Calculated properties

Tl2BiP2S7 (C2/c), on the r2SCAN+rVV10 structure
functional: DD-RSH-CAM with spin-orbit coupling
calculated band gap: 2.60 eV

tetragonal Cu3Pt12Mo (P4/mmm)
functional: r2SCAN
field gradient Vzz (Mo): 1.32 ×10²¹ V/m²
field gradient's asymmetry (Mo): 0.00
quadrupole coupling size (Mo): 0.704 MHz
highest NQR line (Mo): 0.211 MHz

orthorhombic V3Ti (Cmcm)
functional: r2SCAN
Curie Weiss temperature: -655 K

YNbO4 (P2/c), -1.2% uniaxial strain along [100]
functional: revTPSS
calculated band gap: 3.62 eV
lab value: unstrained YNbO4 (C2/c): band gap = 4.1 eV (powder, absorption edge and luminescence excitation)

orthorhombic NiMgGeO4 (Imma)
functional: r²SCAN+U
shear modulus: 100 GPa
Young's modulus: 256 GPa
Poisson ratio: 0.28
density: 5.21 g/cm³
hydrostatic bulk modulus: 192 GPa
universal anisotropy index: 0.09

tetragonal FeW2B2 (P4/mbm), +1% [001] uniaxial strain
functional: PBEsol
remark: doubtful
magnetocrystalline anisotropy (positive for an easy axis): 0.108 meV/atom
magnetocrystalline anisotropy per volume (positive for an easy axis): 1.669 MJ/m³

monoclinic Np2MnNa3N6 (C2/m)
functional: HSE06
calculated band gap: 1.94 eV

orthorhombic NiRhIrZr (Pmmm)
functional: r2SCAN
density: 12.67 g/cm³
mean distance to the nearest neighbour: 2.719 Å
lattice constant a: 3.780 Å
lattice constant b: 3.910 Å
lattice constant c: 3.947 Å
mean distance from the Zr site to its 12 nearest neighbours: 2.743 Å

cubic HfMg2O4 (Fd-3m), hole carriers
functional: HSE06 with spin–orbit coupling
Seebeck coefficient at 900 K (doping 1e+18 per cm³): 866 μV/K
Seebeck coefficient at 900 K (doping 1e+19 per cm³): 667 μV/K
Seebeck coefficient at 900 K (doping 1e+20 per cm³): 469 μV/K
Seebeck coefficient at 900 K (doping 1e+21 per cm³): 271 μV/K

χ-Co3W, dilute P dopant
functional: r2SCAN
remark: it replaces Co; with a chemical potential of 0.0 eV for the replaced atom
heat of solution from its element: -0.49 eV

BeMn2O3 (Imm2), on the lattice of BeZn2O3
functional: r2SCAN
calculated band gap: 0.25 eV

rhombohedral Bi2Rh3S2 (R-3m), (0001)-oriented surface
functional: r2SCAN
surface energy: 0.50 J/m2

hexagonal Cu3Pt (P63/mmc)
functional: LDA
density of states within about 0.2 eV of the Fermi level: 0.361 states/eV per atom
energy relative to the Pm-3m structure: 22.82 meV/atom

Mo2IrNi (P4/mmm)
functional: rMS-RPBEl
formation energy: -0.16 eV/atom

MgSe0.1875Te0.8125/In0.125Al0.8125Ga0.0625Sb on MgSe0.1875Te0.8125(110)
functional: HSE06 with spin–orbit coupling
remark: this method failed a lab check: barrier for electrons
electron barrier from the first layer into the second: -0.274 eV

orthorhombic CuIr2Sr2 (Immm)
functional: r2SCAN
nearest neighbours (Ir–Ir): 2.48 Å
nearest neighbours (Ir–Cu): 2.63 Å
nearest neighbours (Sr–Cu): 3.12 Å

cubic GaRuCoHf (F-43m)
functional: r2SCAN
wavelength (dip in reflectance): 530 nm
reflectance (dip in reflectance): 44 %

K2NaPuF8 (I4/mmm)
functional: r2SCAN
volume: 15.5 Å³/atom

amorphous As25Ge7Sb6Te62
functional: r²SCAN+rVV10
remark: a learned potential made the glass; this method failed its lab check; its conductivities tend to be low
Allen-Feldman thermal conductivity at 300 K: 0.135 W/(m K)
thermal diffusivity at 300 K: 0.113 mm²/s

Rb3CoAg2H9 (R-3m)
functional: r2SCAN
nearest neighbours (Co–H): 1.56 Å
nearest neighbours (Ag–H): 1.94 Å
nearest neighbours (Rb–H): 2.86 Å

monoclinic LiNO2·H2O (P21/c)
functional: r²SCAN+rVV10 shifted to the HSE06 gap
refractive index at 589 nm (perpendicular to the bc plane): 1.42
refractive index at 589 nm (along c): 1.49
refractive index at 589 nm (along b): 1.70

rhombohedral ZrSc3Na3Se8 (R-3m)
functional: r2SCAN
quadrupole coupling size (Sc): 1.11 MHz
highest NQR line (Sc): 0.218 MHz
field gradient Vzz (Zr): -0.057 ×10²¹ V/m²
field gradient's asymmetry (Zr): 0.00
quadrupole coupling size (Zr): 0.243 MHz
highest NQR line (Zr): 0.073 MHz

cubic RuHfSr2O6 (Fm-3m), 99Ru Mössbauer spectroscopy
functional: r2SCAN
isomer shift against Ru metal (Ru): -0.21 mm/s
quadrupole coupling (Ru): 0.00 mm/s

rhombohedral Ga3ZnCu4 (R-3m), fixed Co4ZnGa3 cell
functional: HSE06
calculated band gap: 0.00 eV